{"formula": "Ca2ScPt7As3", "sg": "I-4m2", "xc": "r2SCAN", "volume [Å³ per atom]": 18.3}
{"formula": "HfZr7", "sg": "Immm", "xc": "r2SCAN", "average QTAIM atomic volume of Hf [Å3]": 23.0, "average QTAIM atomic volume of Zr [Å3]": 23.1}
{"formula": "Sr5As4", "sg": "Cmce", "case": "holes", "xc": "HSE06 + spin-orbit coupling", "Seebeck coefficient S at T = 300 K and doping concentration 1e+18 cm⁻³ [uV/K]": 537, "Seebeck coefficient S at T = 300 K and doping concentration 1e+19 cm⁻³ [uV/K]": 338, "Seebeck coefficient S at T = 300 K and doping concentration 1e+20 cm⁻³ [uV/K]": 143, "Seebeck coefficient S at T = 300 K and doping concentration 1e+21 cm⁻³ [uV/K]": 14}
{"formula": "Cd₂Cl₉FeRb₃", "sg": "C2/m, monoclinic", "xc": "r²SCAN+U+rVV10", "average QTAIM atomic volume of Rb [Å3]": 28.5, "average QTAIM atomic volume of Cd [Å3]": 15.1, "average QTAIM atomic volume of Fe [Å3]": 10.7, "average QTAIM atomic volume of Cl [Å3]": 30.2}
{"formula": "AgF₆Ti", "sg": "P1̄, triclinic", "xc": "r2SCAN", "dω_max/dP [cm-1/GPa]": 0.8, "−∂ln ν/∂ln V for the topmost phonon mode": 0.02, "minimum phonon Gruneisen parameter with a low-frequency cutoff of 50 cm-1": -0.8, "bulk modulus B [GPa]": 18}
{"formula": "Eu3Mg2Cu2P4", "sg": "P-3m1", "case": "on the lattice of Ba3Mg2Cu2P4", "xc": "MACE-MPA-0 (machine-learned potential)", "remark": "without LO-TO splitting", "top zone-centre optical mode [cm-1]": 280}
{"formula": "C₄H₄O₄", "sg": "Pc, monoclinic", "xc": "r²SCAN+rVV10", "average second-order on-site IFC of C atoms [N/m]": 839, "average second-order on-site IFC of H atoms [N/m]": 212, "average second-order on-site IFC of O atoms [N/m]": 501}
{"formula": "BPd₆Y₂", "sg": "R3̄m, rhombohedral", "xc": "r²SCAN+SOC", "D(E) averaged from about 0.2 eV below to about 0.2 eV above EF [states/eV per atom]": 0.391}
{"formula": "Ag2SiSeTe2", "sg": "Cmc21", "xc": "PBEsol", "remark": "doubtful: the gap is so narrow that the bands may be inverted", "average electron effective mass [m0]": 0.07}
{"formula": "Se₄V₅", "sg": "C2/m, monoclinic", "xc": "r2SCAN", "ρ [g/cm³]": 5.73, "energy relative to competing phases [meV atom⁻¹]": 63, "crystal binding energy relative to isolated atoms [eV/atom]": 4.60, "density of states at the Fermi level [per eV per atom]": 0.02}
{"formula": "Ca₃GeO", "sg": "Pnma, orthorhombic", "xc": "r²SCAN + spin-orbit coupling", "remark": "The undoped crystal's own electrons and holes change the coefficient by 10 μV/K or more up to 10¹⁸ per cm³ at 600 K and up to 10¹⁹ at 900 K, and the second set's often at heavier doping and lower temperature too. Those values hang on the gap, and on giving electrons and holes the same relaxation time. r2SCAN usually makes a gap too narrow. HSE06 gives these bands a gap of 0.65 eV", "intrinsic conductivity per unit relaxation time (σ/τ) at T = 600 K [×10¹⁸ per Ω m s]": 0.094, "intrinsic conductivity per unit relaxation time (σ/τ) at T = 900 K [×10¹⁸ per Ω m s]": 0.62}
{"formula": "Br₂GeLu₂", "sg": "R3̄m, rhombohedral", "xc": "r²SCAN+rVV10 shifted to the HSE06 gap", "computed absorption onset energy minus bandgap [eV]": 0.59, "photon energy hν at the 10 per micron onset of direct absorption [eV]": 1.11, "α_dir(589 nm) [per μm]": 27, "photovoltaic efficiency limit of a 0.5 μm film from direct optical transitions [%]": 10.0}
{"formula": "Pd₅SY", "sg": "P4/mmm, tetragonal", "xc": "BEEF-vdW", "D(E) averaged from about 0.2 eV below to about 0.2 eV above EF [states/eV per atom]": 0.548}
{"formula": "I₂SeSn₃Te", "sg": "Cm, monoclinic", "xc": "PBEsol", "average electron effective mass [m0]": 0.49}
{"formula": "Bi₂OS₂", "sg": "P4/nmm, tetragonal", "xc": "HSE06+D3", "a [Å]": 3.930, "unit-cell edge length c [Å]": 13.97, "ρ [g/cm³]": 7.668, "mean nearest-neighbour (NN) spacing [Å]": 2.488, "shortest O–neighbor distance in the first coordination shell [Å]": 2.327, "longest O–X distance (X = first-shell neighbor) [Å]": 2.327, "measured": "a = 3.961, c = 13.802 Å (tetragonal layered, CeOBiS2 type, 300 K, synchrotron powder XRD)"}
{"formula": "K3Co2O4", "sg": "C2/c", "xc": "r²SCAN+U", "computed minimum direct energy gap [eV]": 1.72}
{"formula": "K₂O₃Ti", "sg": "Cmcm, orthorhombic", "xc": "r²SCAN+rVV10", "ρ [g/cm³]": 3.09, "energy relative to competing phases [meV atom⁻¹]": -61, "crystal binding energy relative to isolated atoms [eV/atom]": 5.25, "measured": "density = 3.1 g/cm³"}
{"formula": "Cr3GeN", "sg": "P-421m", "case": "(110) surface, ending in Cr2Ge2 over Cr", "xc": "r2SCAN", "work function φ [eV]": 4.29}
{"formula": "GaMoO₆Zr", "sg": "P4₂nm, tetragonal", "xc": "r²SCAN+U", "average electron effective mass [m0]": 8.80}
{"formula": "SrAgNiF6", "sg": "P21/c", "xc": "r²SCAN+U", "ΔHf [eV/atom]": -2.56}
{"formula": "cubic NbN(100)/cubic Rb₂TeCl₆(100)", "xc": "r²SCAN+rVV10", "remark": "this method failed a lab check: work of separation", "work of separation per unit area [J m⁻²]": 0.401}
{"formula": "CrTa₄W₃", "sg": "P4/mmm, tetragonal", "xc": "r2SCAN", "shear elastic modulus [GPa]": 78.2, "E [GPa]": 211, "negative ratio of transverse to axial strain": 0.35, "ρ [g/cm³]": 16.8, "bulk modulus B [GPa]": 233, "universal elastic anisotropy index": 0.16}
{"formula": "V4NiPd", "sg": "Cmmm", "case": "+3% biaxial strain in the (001) plane", "xc": "PBEsol", "lowest optical-branch frequency at the BZ center (negative for an imaginary mode) [cm-1]": 63.00}
{"formula": "Cl₆NaNpRb₂", "sg": "P2₁/c, monoclinic", "xc": "r²SCAN+rVV10", "me* (DOS) [m0]": 21, "electron effective density of states (Nc) at 300 K [per cm³]": 2.4e+21, "energy difference from the first conduction band to the next with the same spin [eV]": 0.00, "separation between the spin-up and spin-down conduction band minima [eV]": 0.77, "mh* (DOS) [m0]": 18, "valence-band effective DOS at 300 K [per cm³]": 1.8e+21}